Computed values

Crystal; Symmetry; Case; Method; Remark; Result; lab value
rhombohedral In3 Te4; R3̄m; -; r²SCAN+rVV10; -; states at Fermi level with spin-orbit coupling 0.18 per eV per atom; -
tetragonal F6 Mg2 Na1 Tl1; P4/mmm; -; DFT-r2SCAN; -; distance to the next valence band 1.80 eV; -
tetragonal Ba2 Ca1 Cu2 O6 Zn1; P4/mmm; -; r²SCAN+U; -; "electrons per atom (filled shells, Ba 5p) 5.9; band centre from the valence band top (filled shells, Ba 5p) -11.69 eV; electrons per atom (filled shells, Cu 3d) 9.2; band centre from the valence band top (filled shells, Cu 3d) -4.00 eV; electrons per atom (filled shells, Zn 3d) 9.8; band centre from the valence band top (filled shells, Zn 3d) -7.42 eV"; -
tetragonal Cs1 O4 Rb1 U1; I4mm; -; DFT-r2SCAN; -; "hole mass (in the ab plane) 3.0 m_e; hole mass (along c) 1.7 m_e"; -
Cu2MgO4; R3m; -; DFT-r2SCAN; -; "shear modulus 55.5 GPa; Young's modulus 150 GPa; Poisson ratio 0.35; density 5.07 g/cm³; hydrostatic bulk modulus 170 GPa; universal anisotropy index 0.79"; -
interface between Ti and CdTe(110); -; -; r²SCAN with HSE06 band edges; "this method failed a lab check: a barrier's change between two contacts on one III–V crystal; this method failed a lab check: a barrier's change between two nitrides or other such compounds on Si or Ge"; "electron barrier -0.151 eV; hole barrier 1.39 eV"; Ti on CdTe: Schottky barrier for holes = 1.15 eV
rhombohedral Cr1 Ge1 Mn2 S6; R3; at 300 K; DFT-r2SCAN; "metallic, and in good metals electrons carry most of the heat; the lattice part leaves out scattering by electrons, so may be too high"; "lattice thermal conductivity (a) 3.3 W/(m K); lattice thermal conductivity (b) 3.3 W/(m K); lattice thermal conductivity (c) 3.3 W/(m K)"; -
tetragonal silicon(IV) oxide; I4̄2d; -; DFT-HSE06; -; calculated least direct gap 7.74 eV; SiO2 (P42/mnm): optical gap = 8.75 eV (single crystal, 290 K, optical absorption threshold)
AgSn2As3; Cc; -; r²SCAN with spin–orbit coupling; The undoped crystal's own electrons and holes change the coefficient by 10 μV/K or more up to 10¹⁹ per cm³ at 300 K, up to 10²⁰ at 600 K and up to 10²⁰ at 900 K, and the second set's often at heavier doping and lower temperature too. Those values, of which some even have their sign reversed, hang on the overlap, and on giving electrons and holes the same relaxation time. r2SCAN can close a real gap. HSE06 gives these bands a gap of 0.04 eV; "undoped conductivity over relaxation time (third, 300 K) 2.2 ×10¹⁸ per Ω m s; undoped conductivity over relaxation time (third, 600 K) 4.1 ×10¹⁸ per Ω m s; undoped conductivity over relaxation time (third, 900 K) 6.8 ×10¹⁸ per Ω m s"; -
monoclinic C₁₀H₁₂MnN₂O₆; C2/c; -; r²SCAN+rVV10 shifted to the HSE06 gap; -; "refractive index at long wavelengths 1.67; electronic permittivity 2.78; refractive index at 589 nm 1.69; birefringence at long wavelengths 0.178; birefringence at 589 nm 0.188; Abbe number 56"; -
Ag2CuP4O12; C2/c; -; DFT-r2SCAN; -; "bulk over shear modulus 2.04; longitudinal sound speed 4.36 km/s; transverse sound speed 2.38 km/s; mean sound speed 2.65 km/s; Debye temperature 337 K; minimum lattice thermal conductivity 0.93 W/(m K)"; -
rhombohedral Pd3 Se4; R3̄m; neutral Se-site vacancy (V_Se) (site 2 of 2), 28-atom cell, Pd-rich; optB88-vdW; doubtful: it includes the strain energy of another functional's geometry; formation energy 1.0 eV; -